## Cs3KI4 (Pm-3m)
PET-OMAD-S (machine-learned potential) results
shear modulus (Hill average): 4.06 GPa
Young's modulus (Hill average): 10.63 GPa
highest zone-centre vibration of the computed cell: 69.00 cm⁻¹
energy of mixing from KI and CsI in the Fm-3m structure: 15.85 meV/atom
Poisson's ratio (Hill average): 0.309
longitudinal speed of sound in a polycrystal: 1.996 km/s

## RuIr (P4/mmm)
PET-OMAD-S (machine-learned potential) results
shear modulus (Hill average): 255.1 GPa
Young's modulus (Hill average): 613.8 GPa
elastic constant C11: 706.2 GPa
elastic constant C12: 131.7 GPa
elastic constant C13: 200.2 GPa
elastic constant C33: 625.4 GPa

## B1 CdO
PBEsol results
shear modulus (Hill average): 49.11 GPa
Young's modulus (Hill average): 132.5 GPa
elastic constant C11: 218.3 GPa
elastic constant C12: 110.5 GPa
elastic constant C44: 46.15 GPa
Poisson's ratio (Hill average): 0.349

## rock-salt SrSe
PBE results
shear modulus (Hill average): 27.18 GPa
Young's modulus (Hill average): 66.90 GPa
elastic constant C11: 93.43 GPa
elastic constant C12: 15.35 GPa
elastic constant C44: 21.26 GPa
highest zone-centre vibration of the computed cell: 139.8 cm⁻¹

## zinc-blende SiGe (F-43m)
PBE results
shear modulus (Hill average): 56.19 GPa
Young's modulus (Hill average): 134.5 GPa
elastic constant C11: 130.6 GPa
elastic constant C12: 45.64 GPa
elastic constant C44: 67.79 GPa

## Sr4Te3O (Pm-3m, #221)
PBEsol results
shear modulus (Hill average): 24.67 GPa
Young's modulus (Hill average): 61.17 GPa
highest zone-centre vibration of the computed cell: 166.3 cm⁻¹
Poisson's ratio (Hill average): 0.239
longitudinal speed of sound in a polycrystal: 3.888 km/s
transverse speed of sound in a polycrystal: 2.275 km/s

## CsCl-type RbI (Pm-3m)
PET-OMAD-S (machine-learned potential) results
shear modulus (Hill average): 7.10 GPa
Young's modulus (Hill average): 18.02 GPa
elastic constant C11: 27.74 GPa
elastic constant C12: 5.70 GPa
elastic constant C44: 5.24 GPa
highest zone-centre vibration of the computed cell: 62.94 cm⁻¹
lab value: RbI (Fm-3m): shear modulus = 5 GPa, Young's modulus = 13 GPa (polycrystal, 298 K)

## L21 MgNi2Sn
PET-OMAD-S (machine-learned potential) results
shear modulus (Hill average): 49.13 GPa
Young's modulus (Hill average): 129.8 GPa
elastic constant C11: 150.0 GPa
elastic constant C12: 105.7 GPa
elastic constant C44: 83.06 GPa
Poisson's ratio (Hill average): 0.320

## Sn3STe2 (P-3m1, #164)
PBEsol results
shear modulus (Hill average): 30.18 GPa
Young's modulus (Hill average): 75.64 GPa
elastic constant C11: 90.40 GPa
elastic constant C12: 26.62 GPa
elastic constant C13: 39.09 GPa
elastic constant C33: 69.94 GPa

## ScInAlN3 (P3m1)
SevenNet-0 (machine-learned potential) results
shear modulus (Hill average): 69.81 GPa
Young's modulus (Hill average): 185.1 GPa
elastic constant C11: 280.1 GPa
elastic constant C12: 136.7 GPa
elastic constant C13: 98.87 GPa
elastic constant C33: 365.1 GPa

## Ti2MoCN2 (I4/mmm)
PET-MAD-S 1.6 (machine-learned potential) results
shear modulus (Hill average): 117.9 GPa
Young's modulus (Hill average): 309.1 GPa
elastic constant C11: 459.5 GPa
elastic constant C12: 282.4 GPa
elastic constant C13: 112.0 GPa
elastic constant C33: 535.7 GPa

## 3C-SiC, under an applied pressure of 8 GPa
PBE results
shear modulus (Hill average): 193.9 GPa
Young's modulus (Hill average): 459.6 GPa
elastic constant C11: 415.0 GPa
elastic constant C12: 157.2 GPa
elastic constant C44: 255.1 GPa
lab value: SiC (cubic, F-43m) at ambient pressure: C11 = 390 GPa, C44 = 256 GPa; SiC (zinc blende (3C, beta), F-43m) at ambient pressure: shear modulus = 192 GPa (quoted earlier experiment), C12 = 142 GPa (quoted earlier experiment); SiC (β, F-43m) at ambient pressure: Young's modulus = 400 GPa (ceramic)

## BaAlGeH (P3m1, #156)
PBEsol results
shear modulus (Hill average): 39.95 GPa
Young's modulus (Hill average): 94.87 GPa
elastic constant C11: 129.5 GPa
elastic constant C12: 29.80 GPa
elastic constant C13: 25.78 GPa

## LaAgSb2 (P4/nmm)
PET-OMAD-S (machine-learned potential) results
shear modulus (Hill average): 28.71 GPa
Young's modulus (Hill average): 75.30 GPa
elastic constant C11: 108.9 GPa
elastic constant C12: 58.19 GPa
elastic constant C13: 44.67 GPa
elastic constant C33: 90.94 GPa

## intermetallic NbWAl10 (P312, #149), (1+1) SL
PET-MAD-S 1.6 (machine-learned potential) results
shear modulus (Hill average): 66.49 GPa
Young's modulus (Hill average): 166.4 GPa
highest zone-centre vibration of the computed cell: 381.9 cm⁻¹
Poisson's ratio (Hill average): 0.251
longitudinal speed of sound in a polycrystal: 6.405 km/s
transverse speed of sound in a polycrystal: 3.693 km/s

## Mg4PbSi (P4/mmm)
PBEsol results
shear modulus (Hill average): 31.25 GPa
Young's modulus (Hill average): 76.84 GPa
highest zone-centre vibration of the computed cell: 309.6 cm⁻¹
energy of mixing from Mg2Pb and Mg2Si in the Fm-3m structure: 23.14 meV/atom
Poisson's ratio (Hill average): 0.229
longitudinal speed of sound in a polycrystal: 4.782 km/s

## lutetium aluminum nitride (LuAlN2) (P4/mmm, #123)
PBE results
shear modulus (Hill average): 155.3 GPa
Young's modulus (Hill average): 367.3 GPa
elastic constant C11: 412.5 GPa
elastic constant C12: 58.23 GPa
elastic constant C13: 105.6 GPa

## marcasite-type OsAs2
PET-OMAD-S (machine-learned potential) results
shear modulus (Hill average): 107.0 GPa
Young's modulus (Hill average): 262.7 GPa
Poisson's ratio (Hill average): 0.227
longitudinal speed of sound in a polycrystal: 5.216 km/s
transverse speed of sound in a polycrystal: 3.098 km/s
elastic Debye temperature: 398.1 K

## antifluorite Rb2Te (Fm-3m)
PET-OMAD-S (machine-learned potential) results
shear modulus (Hill average): 5.93 GPa
Young's modulus (Hill average): 15.35 GPa
elastic constant C11: 21.12 GPa
elastic constant C12: 8.05 GPa
elastic constant C44: 5.56 GPa
Poisson's ratio (Hill average): 0.294

## TiTaRu2 (P4/mmm)
MACE-MPA-0 (machine-learned potential) results
shear modulus (Hill average): 58.75 GPa
Young's modulus (Hill average): 162.1 GPa
elastic constant C11: 324.4 GPa
elastic constant C12: 159.6 GPa
elastic constant C13: 203.1 GPa
elastic constant C33: 249.2 GPa

## magnesium mercury sulfide (MgHgS2) (P-4m2, #115)
PET-MAD-S 1.6+D3(BJ) (machine-learned potential) results
shear modulus (Hill average): 15.95 GPa
Young's modulus (Hill average): 43.90 GPa
elastic constant C11: 87.79 GPa
elastic constant C12: 39.81 GPa
elastic constant C13: 53.06 GPa
elastic constant C33: 64.66 GPa

## BN (F-43m)
PBEsol results
shear modulus (Hill average): 388.2 GPa
Young's modulus (Hill average): 872.0 GPa
elastic constant C11: 792.3 GPa
elastic constant C12: 182.2 GPa
elastic constant C44: 456.2 GPa
Poisson's ratio (Hill average): 0.123
lab value: shear modulus = 405 GPa (cubic (c-BN)), Young's modulus = 890 GPa (cubic), C11 = 820 GPa (cubic (c-BN)), C12 = 190 GPa (cubic (c-BN)), C44 = 480 GPa (cubic), Poisson's ratio = 0.12 (cubic)

## cubic SrCl2
PET-OMAD-S (machine-learned potential) results
shear modulus (Hill average): 14.50 GPa
Young's modulus (Hill average): 38.43 GPa
elastic constant C11: 70.65 GPa
elastic constant C12: 19.53 GPa
elastic constant C44: 9.74 GPa
highest zone-centre vibration of the computed cell: 203.2 cm⁻¹
lab value: shear modulus = 14.69 GPa (fluorite, 300 K, Hill average from single-crystal constants, resonance), C11 = 68 GPa (fluorite, single crystal, 300 K, ultrasonic), C12 = 16 GPa (fluorite, single crystal, 300 K, ultrasonic), C44 = 9.72 GPa (195 K, ultrasonic pulse echo)

## zinc-blende GaAs (F-43m), -1.2% uniaxial strain along [110]
PBEsol results
shear modulus (Hill average): 43.21 GPa
Young's modulus (Hill average): 108.0 GPa
energy relative to the unstrained cell: 1.283 meV/atom
uniaxial stress, positive in tension: -1.406 GPa
Poisson's ratio (Hill average): 0.250
lab value: unstrained GaAs (F-43m): shear modulus = 46.6 GPa, Young's modulus = 124 GPa, Poisson's ratio = 0.25

## diamond cubic Si (Fd-3m)
PET-OMAD-S (machine-learned potential) results
shear modulus (Hill average): 50.73 GPa
Young's modulus (Hill average): 127.6 GPa
elastic constant C11: 137.4 GPa
elastic constant C12: 63.01 GPa
elastic constant C44: 62.44 GPa
Poisson's ratio (Hill average): 0.258
lab value: shear modulus = 66.2 GPa, Young's modulus = 160 GPa (diamond), C11 = 165.7 GPa (single crystal, 293 K, ultrasonic), C12 = 63.93 GPa (298 K), C44 = 79.56 GPa (cubic, single crystal), Poisson's ratio = 0.279

## intermetallic Li2RhGa (F-43m, #216)
PET-OMAD-S (machine-learned potential) results
shear modulus (Hill average): 37.07 GPa
Young's modulus (Hill average): 97.72 GPa
elastic constant C11: 112.4 GPa
elastic constant C12: 78.01 GPa
elastic constant C44: 61.66 GPa
Poisson's ratio (Hill average): 0.318

## delafossite CuAlO2 (R-3m)
PBEsol+D3 results
shear modulus (Hill average): 72.34 GPa
Young's modulus (Hill average): 192.1 GPa
elastic constant C11: 319.0 GPa
elastic constant C12: 76.59 GPa
elastic constant C13: 87.76 GPa

## In3BSb4 (P-43m, #215)
PET-OMAD-S (machine-learned potential) results
shear modulus (Hill average): 22.74 GPa
Young's modulus (Hill average): 59.49 GPa
elastic constant C11: 72.89 GPa
elastic constant C12: 41.03 GPa
elastic constant C44: 28.87 GPa
Poisson's ratio (Hill average): 0.308

## rubidium nitride (RbN3) (R-3m, #166)
PBEsol results
shear modulus (Hill average): 3.89 GPa
Young's modulus (Hill average): 10.79 GPa
elastic constant C11: 19.56 GPa
elastic constant C12: 9.47 GPa
elastic constant C13: 14.44 GPa

## intermetallic Co4Ag5Sn3 (P3m1, #156)
MACE-MPA-0 (machine-learned potential) results
shear modulus (Hill average): 18.24 GPa
Young's modulus (Hill average): 51.50 GPa
elastic constant C11: 164.3 GPa
elastic constant C12: 92.58 GPa
elastic constant C13: 71.19 GPa
elastic constant C33: 109.0 GPa

## SiSn (P-6m2, #187), ε_biax = +1.5% in the (0001) plane
PBEsol results
shear modulus (Hill average): 35.01 GPa
Young's modulus (Hill average): 86.65 GPa
elastic constant C11: 105.3 GPa
elastic constant C12: 32.25 GPa
elastic constant C13: 22.72 GPa
elastic constant C33: 130.1 GPa

## InAl2N3 (P3m1)
PBEsol results
shear modulus (Hill average): 85.22 GPa
Young's modulus (Hill average): 219.6 GPa
elastic constant C11: 306.9 GPa
elastic constant C12: 107.2 GPa
elastic constant C13: 88.24 GPa